According to HSE, N$_{2}$H$_{7}$VO$_{5}$P (P2$_{1}$) has an electronic permittivity of 2.74, a refractive index of 1.66, a birefringence of 0.056, a reflectance below the gap of 0.061 and an electronic polarisability of 11.9 Å³ per formula unit.

At the r2SCAN+U level, PuCaCsBr$_{6}$ (P$\bar{3}$1c) shows an electrons per atom (filled shells, Cs 5p) of 6.0, a band centre from the valence band top (filled shells, Cs 5p) of -7.38 eV, an electrons per atom (filled shells, Pu 6d) of 1.8, an electrons per atom (filled shells, Pu 5f) of 5.2, a band centre from the valence band top (filled shells, Pu 5f) of -0.57 eV and an electrons per atom (filled shells, Br 4p) of 5.5.

According to r2SCAN+rVV10, AgLaSrTe$_{2}$Se (Cmcm) has a rms displacement along one axis at 298 K (Ag) of 0.128 Å, a rms displacement along one axis at 298 K (Sr) of 0.124 Å, a rms displacement along one axis at 298 K (La) of 0.096 Å, a rms displacement along one axis at 298 K (Te) of 0.104 Å and a rms displacement along one axis at 298 K (Se) of 0.100 Å.

According to PET-MAD-S 1.6 (machine-learned potential), Ca4S3Se (P4/mmm) (at 1 GPa) has a volume of 23.6 Å³/atom.

According to r2SCAN+rVV10, a trigonal GeO$_{2}$(10$\bar{1}$0)/Ta$_{2}$O$_{5}$(100) stack has a work of separation of 2.66 J/m², a shortest distance across of 1.76 Å and an interface dipole of -1.31 eV.

According to HSE06+D3, La$_{2}$Sb$_{2}$O$_{4}$I$_{3}$Br (I4mm) has a volume of 24.2 Å³/atom.

At the r²SCAN level, ScMgRh4Ga2 (P4/mmm) shows a mean Bader charge (Sc) of 1.58 e, a mean Bader charge (Mg) of 1.60 e, a mean Bader charge (Rh) of -0.99 e and a mean Bader charge (Ga) of 0.39 e.

At the r²SCAN level, RuLuCa$_{2}$O$_{6}$ (P2$_{1}$/c) (T = 600 K) shows a lattice thermal conductivity of 2.2 W/(m K), an isotopically pure lattice thermal conductivity of 2.2 W/(m K), a lattice thermal conductivity in 100 nm grains of 1.8 W/(m K), a lattice thermal diffusivity of 0.69 mm²/s, an isochoric heat capacity of 3.13 MJ/(m³ K) and a heat capacity weighted anharmonic linewidth percent of frequency of 5.2.

At the r2SCAN with HSE06 band edges level, Ge vacancy in wurtzite-stannite Cu2HgGeS4 (Pmn21) (remark: further charges may be stable) shows a transition level above valence band (+2/0) of 0.35 eV and a transition level below conduction band (+2/0) of 0.83 eV.

At the r²SCAN level, CuIr$_{2}$Ni$_{3}$ (Fddd) shows a states at the Fermi level per eV per atom of its element (Ni 3d) of 1.02, a states at the Fermi level per eV per atom of its element (Ir 5d) of 1.06 and a states at the Fermi level per eV per atom of its element (Cu 3d) of 0.28.

According to r2SCAN + spin-orbit coupling, Ca$_{4}$P$_{2}$Se (Fd$\bar{3}$m) has a undoped Seebeck coefficient with scattering by density of states (900 K) of -858 μV/K.

According to r2SCAN+rVV10, InMn$_{2}$Hf$_{3}$ (Cmmm) (remark: doubtful: a missing or small moment may come from starting with too little spin, or none) has an energy of formation of -0.04 eV/atom.

According to PBEsol+DMFT, Ni$_{2}$CaGe$_{2}$ (I4/mmm) has a largest lasting moment of a d shell in the paramagnet of 0.071 μB, a largest instantaneous moment of a d shell of 0.978 μB and a mass enhancement of the quasiparticles of 1.219.

At the r2SCAN+rVV10 level, GaK$_{4}$Cl$_{5}$ (I4/m) shows an energy above hull of 70 meV/atom, a cohesive energy of 3.30 eV/atom and a density of 2.26 g/cm³.

At the r2SCAN+DMFT at 600 K with a fixed double counting level, Hf2Mn2CoGa (C2/m) (double counting: fixed, kelvin: 600) shows a magnetic ions' share of the states at the poorer edge of the gap by DMFT, taken as 0 if there is no gap or a wide band sets it of 0.00 %.

At the HSE level, MgS (R3m) shows a computed band gap of 4.52 eV.

At the r2SCAN+rVV10 level, glassy ZrLaON (28.3 at.% Zr, 7.5 at.% La, 57.2 at.% O and 7.1 at.% N) (remark: a learned potential made the glass) shows a harmonic heat capacity (500 K) of 0.487 J/(g K) and a harmonic heat capacity (600 K) of 0.502 J/(g K).

According to r2SCAN+rVV10, WSn$_{2}$O$_{5}$ (P2$_{1}$/c) (T = 300 K) has a lattice thermal conductivity within one 100 nm grain (a) of 1.1 W/(m K), a lattice thermal conductivity within one 100 nm grain (b) of 0.48 W/(m K) and a lattice thermal conductivity within one 100 nm grain (c) of 1.4 W/(m K).

According to r²SCAN, AlTi4Se4S4 (F-43m) has an energy of formation of -1.41 eV/atom.

At the r2SCAN+rVV10 level, CdMg$_{2}$S$_{3}$ (Fdd2) shows a volume of 23.3 Å³/atom.

According to HSE06+D3, CH$_{6}$BF$_{4}$N$_{3}$ (R3m) (under 4 GPa) has a computed band gap of 7.34 eV. In experiments on CH6BF4N3 (R3m) at ambient pressure, the optical gap is 6.42 eV (UV transmission cut-off edge).

At the r²SCAN level, RbPbRhF6 (F-43m) (at 4 GPa) shows a volume of 13.8 Å³/atom.

At the r2SCAN0 level, kalininite (Cr$_{2}$ZnS$_{4}$) shows a spin moment of Cr of 2.86 μB.

At the r2SCAN+rVV10 level, Sr$_{3}$Se$_{2}$S (P$\bar{3}$m1) shows an electrons per atom (filled shells, Se 4p) of 5.5, a band centre from the valence band top (filled shells, Se 4p) of -1.12 eV, an electrons per atom (filled shells, S 3p) of 5.5 and a band centre from the valence band top (filled shells, S 3p) of -1.42 eV.

According to r2SCAN+rVV10 with HSE06 band edges, monolayer BiOI on Cu(111) (remark: this method failed a lab check: a barrier's change between two contacts, against spectra) has a hole barrier of 2.56 eV.

At the r²SCAN level, TiCoPdSn (I-4m2) shows an energy of formation of -0.41 eV/atom.

According to r2SCAN+rVV10, monoclinic ErO₂H₂Cl (P2₁/m, No. 11) (absolute temperature 300 K) has a frequency below which heat is carried (50%) of 56 cm-1 and a frequency below which heat is carried (90%) of 160 cm-1.

At the r²SCAN level, PuHS (P$\bar{6}$m2) shows a site moments (Pu) of 4.20 μB and a site moments (S) of -0.07 μB.

At the GGA-PBEsol level, SnGeSiO6 (P312) (-3% biaxial strain in the (0001) plane) shows a mean in-plane stress, positive in tension of -16.12 GPa.

At the r²SCAN level, IrRh$_{12}$Mn$_{3}$ (P4/mmm) shows an energy of formation of -0.17 eV/atom.

At the r2SCAN+rVV10 shifted to the HSE06 gap level, C11H13ClN2O (P-1) shows a refractive index at 589 nm (at 20° from a) of 1.54, a refractive index at 589 nm (at 31° from b) of 1.90 and a refractive index at 589 nm (at 59° from b) of 2.04.

At the PBE0 level, the Sn$_\text{Hf}$–F$_\text{i}$ pair in monoclinic HfO$_{2}$ (remark: Sn_Hf–F_i can rearrange into a lower defect; F_i can rearrange into a lower defect) shows a binding energy (positive if they attract) (Sn_Hf(0) + F_i(-1) → Sn_Hf–F_i(-1)) of 0.06 eV and a binding energy (positive if they attract) (Sn_Hf(-2) + F_i(-1) → Sn_Hf–F_i(-3)) of 0.13 eV.